First-principles data

compound & symmetry & system & theory & remark & result & experiment \\
\hline
Y3RhAl3Sn2 & P-62m & - & SevenNet-0 (machine-learned potential) & - & compression modulus 70 GPa & - \\
TiTa2VC4 & P2/m, #10 & - & r²SCAN & - & elastic stiffness C44 236 GPa; elastic stiffness C55 233 GPa; elastic stiffness C66 219 GPa; elastic stiffness C15 -26.6 GPa; elastic stiffness C25 12.4 GPa; elastic stiffness C35 -6.6 GPa & - \\
cubic AuZn(110) on NiAs-type rhodium monotelluride (10-10) & - & - & r2SCAN+rVV10 & - & ideal work of separation 1.43 J/m²; shortest interfacial contact distance 2.49 Å; contact potential difference (CPD) -0.11 eV & - \\
C19H12N2O2 & C2221, #20 & - & r2SCAN+rVV10 & - & first-neighbor distance r(C–H) 1.08 Å; first-neighbor distance r(C–O) 1.22 Å; first-neighbor distance r(C–N) 1.33 Å; distance between nearest carbon atoms 1.38 Å & - \\
Rh2FeSb & I4/mmm, #139 & - & r²SCAN & - & magnetization 0.70 T; degree of spin polarisation at the Fermi energy -36 % & Rh2FeSb (phase not stated): saturation moment per atom = 0.7 μB (77 K, in 7 kOe) \\
O3-type NaCrO2 & - & - & HSE & - & HSE06 maximum zone-center phonon frequency without the non-analytical term correction 581 cm-1; absolute Raman efficiency of the dominant line above 50 cm⁻¹ at the HSE06 level 55.6 10⁻⁹ per cm and steradian; HSE06 Raman efficiency summed over all non-longitudinal modes above 50 cm⁻¹ 77.3 10⁻⁹ per cm and steradian; integrated intensity of the strongest Raman mode normalized to the total spectral area, calculated with HSE06 72 %; frequency of the highest-intensity Raman-active mode at the HSE06 level 581 cm-1 & - \\
BaCaCdBi2 & Cmc21, #36 & - & r2SCAN+rVV10 & - & ΔE(VB1–VB2) 0.02 eV & - \\
La2Al3Ge & R-3m, #166 & - & r²SCAN & - & imaginary dielectric function ε2 (interband only) at 0.5 eV 75; imaginary dielectric function ε2 (interband only) at 0.75 eV 58; imaginary dielectric function ε2 (interband only) at 1 eV 39; imaginary dielectric function ε2 (interband only) at 1.25 eV 36; imaginary dielectric function ε2 (interband only) at 1.5 eV 37; imaginary dielectric function ε2 (interband only) at 2 eV 25 & - \\
MgZn2Te3 & Cc & - & r²SCAN & - & calculated density 4.92 g cm⁻³; E_hull (compound itself excluded from the hull) 13 meV/atom; cohesive energy 2.63 eV per atom & - \\
La4In3Sn & Pmm2 & 119Sn Mössbauer spectrum & r²SCAN & - & Sn Mössbauer isomer shift with respect to CaSnO3 or SnO2 1.88 mm/s; ΔEQ(Sn) 0.87 mm/s; EFG Vzz (Sn) -10.0 ×10²¹ V/m²; (Vxx − Vyy)/Vzz at the Sn site 0.55 & - \\
hexagonal CdTe (10-10) surface & - & outermost layer CdTe, subsurface CdTe, from the bulk band edges & r2SCAN+rVV10 & - & VBM depth below vacuum 5.54 eV & CdTe (F-43m): surface ionisation energy = 5.9 eV (photoemission threshold) \\
KLi2VO4 & I-42m, #121 & - & r²SCAN & - & ΔE(VB1–VB2) 0.00 eV & - \\
Hf2ZrNi2Pd2As4 & Pm, #6 & - & r²SCAN & - & Drude plasma frequency 0.97 eV; root-mean-square Fermi velocity 2.47 ×10⁵ m/s; bulk resistivity × electron mean free path 136 ×10⁻¹⁶ Ω m²; minimum plasma frequency 0.72 eV; plasma frequency along the direction where it is highest 1.16 eV; best-axis ρλ 90.9 ×10⁻¹⁶ Ω m² & - \\
K4MgBr6 & R-3c, #167 & - & r²SCAN & - & mean atomic volume 32.7 Å3/atom & - \\
RhIr2Sn4 & R-3m, #166 & - & r²SCAN & - & modulus of elasticity in shear 52.0 GPa; modulus of elasticity in tension 139 GPa; Poisson's ratio (μ) 0.34; calculated density 11.3 g cm⁻³; bulk modulus 144 GPa; AU 0.98 & - \\
NiAuTe & P4/nmm, #129 & - & r²SCAN & - & (ρλ)_c 14.02 10⁻¹⁶ Ω m² & - \\
Sn2GeTe3 & Immm, #71 & - & r2SCAN+rVV10 & - & Sn 5s PDOS per atom integrated over occupied states 1.9; occupied Sn 5s band center relative to the Fermi level -6.66 eV; Sn 5p PDOS per atom integrated over occupied states 2.0; Ge 4s PDOS per atom integrated over occupied states 1.9; occupied Ge 4s band center relative to the Fermi level -7.90 eV; Ge 4p PDOS per atom integrated over occupied states 2.1 & - \\
C28H28CdCl2N8 & P-1, #2 & - & r2SCAN+rVV10 shifted to the HSE06 gap & - & refractive index at 589 nm in a direction 27° from the b axis 1.71; n(589 nm) at 32° from the a axis 1.80; index of refraction at 589 nm for light polarized 5° from the c-axis 1.82 & - \\
Ta0.25V0.75 & Im-3m, #229 & random solid solution & r²SCAN & - & mean atomic volume 14.6 Å3/atom & - \\
MnRu3 & P63/mmc, #194 & - & r²SCAN & - & imaginary dielectric function ε2 (interband only) at 3 eV 33; imaginary dielectric function ε2 (interband only) at 5 eV 8.2 & - \\
1T-TaSe2 & P-3m1 & - & rev-vdW-DF2 & - & stiffness matrix element C13 15.06 GPa; stiffness matrix element C33 48.93 GPa; stiffness matrix element C44 17.06 GPa; Poisson's ratio (Hill) 0.210 & - \\
Y2SSe2 & Immm, #71 & -3% (100) biaxial strain & MS2 & - & calculated band-gap energy 1.44 eV & - \\
C20H20N4 & P-1 & - & r2SCAN+rVV10 & - & electron effective mass in a direction tilted 11 degrees from the a axis 1.7 mₑ; conduction-band effective mass 24° off the ac-plane normal 7.0 mₑ; electron effective mass along a direction 21° from the reciprocal axis c* 16 mₑ & - \\
rock salt ZnTe & - & - & HSE & doubtful: it includes the strain energy of another functional's geometry & formation energy per atom -0.26 eV per atom & ZnTe (F-43m): formation enthalpy = -119.2 kJ/mol (experimental value from handbooks) \\